First-principles data

Calculations on CdAg2SiSe3S (space group Cm) with r2SCAN+rVV10 and r2SCAN yield a strongest infrared line wavenumber of 480 cm-1, an absolute infrared intensity of the most intense band of 557 km/mol, a summed IR intensity ΣI_IR of 1893 km/mol and a highest infrared-active longitudinal optical mode frequency of 503 cm-1.
With r2SCAN+rVV10 with HSE06 band edges, we obtain for the VFeSb (110)/HgCdTe2 (100) [zincblende (110)] interface a valence-band offset (VFeSb minus HgCdTe2) of 0.04 eV and a conduction-band offset (VFeSb minus HgCdTe2) of 1.05 eV.
Calculations on the 2D heterostructure HfS2/WSe2 with r2SCAN+rVV10 with HSE06 band edges yield a conduction-band offset (HfS2 minus WSe2) of -1.32 eV.
With DFT (r2SCAN), we obtain for Al2ZnMg (space group Pnma) a formation energy of 0.0 eV per atom.
Calculations on Ni3Zn on amorphous ZrO2 with DFT (r2SCAN) (remark: a learned potential made the glass; this method failed a lab check: effective work function on HfO₂) yield a gate electrode EWF of 4.30 eV.
With ensemble Monte Carlo (on r2SCAN's valleys corrected by HSE06), we obtain for K4CdAs2 (space group R-3m) an electron drift velocity reduction from E_peak to 2E_peak of 30 %, an electron peak velocity v_peak of 0.86 10⁷ cm/s, a field required for 90% of maximum electron velocity of 40 kV/cm, a Monte Carlo electron mobility along the field of 170 cm²/Vs, a field Ep at the maximum of the electron velocity-field characteristic of 52 kV/cm and an average carrier energy for electrons under a 100 kV/cm applied field of 0.627 eV.
Calculations on WZrO4 (space group I41/amd) with DFT (r2SCAN) yield a ρ_calc of 8.92 g/cm^3, an energy above the convex hull of competing phases of 205 meV per atom and a crystal binding energy relative to isolated atoms of 6.89 eV per atom.
With DFT (PBEsol), we obtain for AgSrO2 (space group P4/mmm) (remark: without LO-TO splitting) a maximum zone-center phonon frequency (no LO-TO splitting) of 565 cm-1.
With DFT (r2SCAN), we obtain for Ba2YGaO5 (space group P21/c) a number of 5p electrons per barium atom in filled states of 5.9, an occupied Ba 5p band center relative to the valence band maximum of -10.59 eV, a number of 4d electrons per yttrium atom in filled states of 1.3, an occupied Y 4d band center relative to the valence band maximum of -1.78 eV, a number of 4s electrons per gallium atom in filled states of 0.5 and an occupied Ga 4s band center relative to the valence band maximum of -4.71 eV.
Calculations on Ga7Ir2Y3 (space group Cmmm) with DFT (r2SCAN) yield an interband part of Im ε(ω) at a photon energy of 3 eV of 8.2 and an interband part of Im ε(ω) at a photon energy of 5 eV of 9.5.
With GAM, we obtain for In4PAsSb2 (space group R3m) a formation energy of 0.0 eV per atom.
Calculations on Cu2U3O8(CO3)2(OH)2·4H2O (space group P-1) with r2SCAN+rVV10 yield a cell volume per atom of 11 Å^3/atom. As measured, it has a volume of 11.38 Å³/atom (diffraction).